r²SCAN+rVV10 gives Cs2Mg3SiAs4 (space group C222) a K/μ of 1.42, a longitudinal sound velocity vL of 3.74 km s⁻¹, a shear wave velocity of 2.25 km s⁻¹, a mean acoustic wave velocity of 2.49 km s⁻¹, a Debye temperature of 245 K and a minimum lattice thermal conductivity κ_min of 0.50 W/m-K.
r2SCAN predicts that ScTiAu4Al2 (space group P4/mmm) (remark: metallic, and in good metals electrons carry most of the heat) has a K/μ of 4.50, a longitudinal sound velocity vL of 4.01 km s⁻¹, a shear wave velocity of 1.66 km s⁻¹, a mean acoustic wave velocity of 1.88 km s⁻¹, a Debye temperature of 218 K and a minimum lattice thermal conductivity κ_min of 0.62 W/m-K.
r²SCAN+U predicts that MgCoCr4O8 (space group F-43m) has a K/μ of 2.52, a longitudinal sound velocity vL of 7.84 km s⁻¹, a shear wave velocity of 4.00 km s⁻¹, a mean acoustic wave velocity of 4.48 km s⁻¹, a Debye temperature of 611 K and a minimum lattice thermal conductivity κ_min of 1.9 W/m-K.
r2SCAN predicts that SrCa4Zn5 (space group P4/mmm) (remark: metallic, and in good metals electrons carry most of the heat) has a K/μ of 1.45, a longitudinal sound velocity vL of 4.20 km s⁻¹, a shear wave velocity of 2.52 km s⁻¹, a mean acoustic wave velocity of 2.79 km s⁻¹, a Debye temperature of 282 K and a minimum lattice thermal conductivity κ_min of 0.60 W/m-K.
r2SCAN predicts that AlMo4S8 (space group F-43m) has a K/μ of 1.80, a longitudinal sound velocity vL of 6.02 km s⁻¹, a shear wave velocity of 3.40 km s⁻¹, a mean acoustic wave velocity of 3.78 km s⁻¹, a Debye temperature of 429 K and a minimum lattice thermal conductivity κ_min of 1.0 W/m-K.
r2SCAN predicts that Ta8Nb2Pd (space group C2/m) (remark: metallic, and in good metals electrons carry most of the heat) has a K/μ of 3.32, a longitudinal sound velocity vL of 4.35 km s⁻¹, a shear wave velocity of 2.02 km s⁻¹, a mean acoustic wave velocity of 2.27 km s⁻¹, a Debye temperature of 259 K and a minimum lattice thermal conductivity κ_min of 0.69 W/m-K.
r2SCAN predicts that CaTiIr2Ga (space group I-4m2) (remark: metallic, and in good metals electrons carry most of the heat) has a K/μ of 3.82, a longitudinal sound velocity vL of 4.36 km s⁻¹, a shear wave velocity of 1.92 km s⁻¹, a mean acoustic wave velocity of 2.17 km s⁻¹, a Debye temperature of 244 K and a minimum lattice thermal conductivity κ_min of 0.65 W/m-K.
r2SCAN predicts that Sr2InGa (space group P4/mmm) (remark: metallic, and in good metals electrons carry most of the heat) has a K/μ of 1.15, a longitudinal sound velocity vL of 3.55 km s⁻¹, a shear wave velocity of 2.25 km s⁻¹, a mean acoustic wave velocity of 2.48 km s⁻¹, a Debye temperature of 233 K and a minimum lattice thermal conductivity κ_min of 0.45 W/m-K.
r²SCAN+rVV10 predicts that CsCl-type PbTe (remark: metallic, and in good metals electrons carry most of the heat) has a K/μ of 3.62, a longitudinal sound velocity vL of 2.67 km s⁻¹, a shear wave velocity of 1.20 km s⁻¹, a mean acoustic wave velocity of 1.35 km s⁻¹, a Debye temperature of 128 K and a minimum lattice thermal conductivity κ_min of 0.29 W/m-K. Experimentally, PbTe (Fm-3m) has a longitudinal speed of sound of 2807 m/s and a mean speed of sound of 1.87 km/s (polycrystal, pulse-echo ultrasound). Experimentally, PbTe (cubic, Fm-3m) has a Debye temperature of 125 K (single crystal). Experimentally, PbTe (rock-salt, Fm-3m) has a transverse speed of sound of 1610 m/s (ultrasonic).
r2SCAN predicts that Ga2SbP (space group I-42d) has a K/μ of 1.52, a longitudinal sound velocity vL of 5.05 km s⁻¹, a shear wave velocity of 2.99 km s⁻¹, a mean acoustic wave velocity of 3.31 km s⁻¹, a Debye temperature of 341 K and a minimum lattice thermal conductivity κ_min of 0.73 W/m-K.
r2SCAN predicts that Mg3CoPd2In3 (space group P-62m) (remark: metallic, and in good metals electrons carry most of the heat) has a K/μ of 2.20, a longitudinal sound velocity vL of 4.31 km s⁻¹, a shear wave velocity of 2.29 km s⁻¹, a mean acoustic wave velocity of 2.56 km s⁻¹, a Debye temperature of 291 K and a minimum lattice thermal conductivity κ_min of 0.72 W/m-K.
r²SCAN+rVV10 predicts that In3Ga2Bi2 (space group C2/m) (remark: metallic, and in good metals electrons carry most of the heat) has a K/μ of 6.07, a longitudinal sound velocity vL of 2.45 km s⁻¹, a shear wave velocity of 0.90 km s⁻¹, a mean acoustic wave velocity of 1.02 km s⁻¹, a Debye temperature of 101 K and a minimum lattice thermal conductivity κ_min of 0.26 W/m-K.
r²SCAN+rVV10 gives C13H11N3O3 (space group Pc) a K/μ of 3.05, a longitudinal sound velocity vL of 3.78 km s⁻¹, a shear wave velocity of 1.80 km s⁻¹, a mean acoustic wave velocity of 2.03 km s⁻¹, a Debye temperature of 287 K and a minimum lattice thermal conductivity κ_min of 0.93 W/m-K.
r²SCAN+rVV10 gives Ba8Rh3Pd (space group R-3m) (remark: metallic, and in good metals electrons carry most of the heat) a K/μ of 1.93, a longitudinal sound velocity vL of 2.06 km s⁻¹, a shear wave velocity of 1.14 km s⁻¹, a mean acoustic wave velocity of 1.27 km s⁻¹, a Debye temperature of 109 K and a minimum lattice thermal conductivity κ_min of 0.20 W/m-K.
r2SCAN predicts that LaMgAgGe2 (space group I-4m2) (remark: metallic, and in good metals electrons carry most of the heat) has a K/μ of 2.28, a longitudinal sound velocity vL of 4.26 km s⁻¹, a shear wave velocity of 2.24 km s⁻¹, a mean acoustic wave velocity of 2.51 km s⁻¹, a Debye temperature of 268 K and a minimum lattice thermal conductivity κ_min of 0.63 W/m-K.
r2SCAN gives Sm2ReO5 (space group P4/n) a K/μ of 2.16, a longitudinal sound velocity vL of 5.20 km s⁻¹, a shear wave velocity of 2.78 km s⁻¹, a mean acoustic wave velocity of 3.11 km s⁻¹, a Debye temperature of 390 K and a minimum lattice thermal conductivity κ_min of 1.1 W/m-K.